Calculated properties

| formula | space group | system | theory | remark | highest zone-center phonon frequency [cm-1] | expt. |
|---|---|---|---|---|---|---|
| Cu2C5NH4SBr | Pc | - | DFT (r2SCAN) | without LO-TO splitting | 3186 | - |
| C28H12F4N4O2S2 | P-1, #2 | at 3 GPa | rVV10 | without LO-TO splitting | 3148 | - |
| Ca6AgAuAl4 | I4/mmm, #139 | - | DFT (r2SCAN) | without LO-TO splitting | 236 | - |
| In3Al2P3As2 | Imm2, #44 | +2% biaxial strain in the (001) plane | PET-MAD-S 1.6 (machine-learned potential) | without LO-TO splitting | 410 | - |
| YNbRh2Bi2 | Pmn21 | - | DFT (r2SCAN) | without LO-TO splitting | 235 | - |
| Hf3MnP4 | P3m1, #156 | - | DFT (r2SCAN) | without LO-TO splitting | 427 | - |
| CaMg2Ag4 | I4/mmm, #139 | - | DFT (PBEsol) | without LO-TO splitting | 370 | - |
| A15 Mo3Sn | Pm-3n, #223 | +1.6% biaxial strain in the (110) plane, other dimensions held | PET-MAD-S 1.6 (machine-learned potential) | without LO-TO splitting | 224 | - |
| GaN | - | - | PET-MAD-S 1.6 (machine-learned potential) | without LO-TO splitting | 682 | highest zone-centre phonon 692 cm⁻¹ (300 K, inelastic x-ray scattering) |
| MgScZr2N | P4/mmm, #123 | - | DFT (PBEsol) | without LO-TO splitting | 530 | - |
| Ti2Ge5C7 | R3m | -1.2% biaxial strain in the (0001) plane | DFT (PBEsol) | without LO-TO splitting | 770 | - |
| InAl5P6 | C222, #21 | - | PET-MAD-S 1.6+D3(BJ) (machine-learned potential) | without LO-TO splitting | 448 | - |
| Li2MgC2O6 | R-3 | - | DFT (PBEsol) | without LO-TO splitting | 1432 | - |
| GaAl3P2As2 | Amm2, #38 | - | DFT (r2SCAN) | without LO-TO splitting | 423 | - |
| Sn3SeS5 | P3m1, #156 | - | r2SCAN+D3(BJ) | without LO-TO splitting | 357 | - |
| alpha-LiIO3 | - | +2% uniaxial strain along [0001], other dimensions held | DFT (PBEsol) | without LO-TO splitting | 777 | unstrained LiIO3 (P63): highest zone-centre phonon 848 cm⁻¹ (single crystal, E1 polar mode, Raman) |
| Pt(NO3)2 | P2_1/c, #14 | - | r2SCAN+rVV10 | without LO-TO splitting | 1571 | - |
| double perovskite Ca2MgWO6 | - | - | DFT (r2SCAN) | without LO-TO splitting | 833 | highest zone-centre phonon 836 cm⁻¹ (powder, Raman) |
| baddeleyite-type TaNO | - | - | DFT (PBEsol) | without LO-TO splitting | 827 | highest zone-centre phonon 835 cm⁻¹ (powder, Raman at ambient conditions) |
| Cr2AlC | R3m, #160 | - | DFT (r2SCAN) | without LO-TO splitting | 664 | - |
| Cs2MoBr5 | P4/mmm | - | DFT (r2SCAN) | not the ground state; without LO-TO splitting | 215 | - |
| MoCoGaC | P-6m2, #187 | - | PET-OMat-S (machine-learned potential) | without LO-TO splitting | 585 | - |
| CsNaH2I4 | I422, #97 | - | PET-MAD-S 1.6 (machine-learned potential) | without LO-TO splitting | 834 | - |
| Ba2TlPCl2 | P-6m2 | - | MACE-MPA-0 (machine-learned potential) | without LO-TO splitting | 236 | - |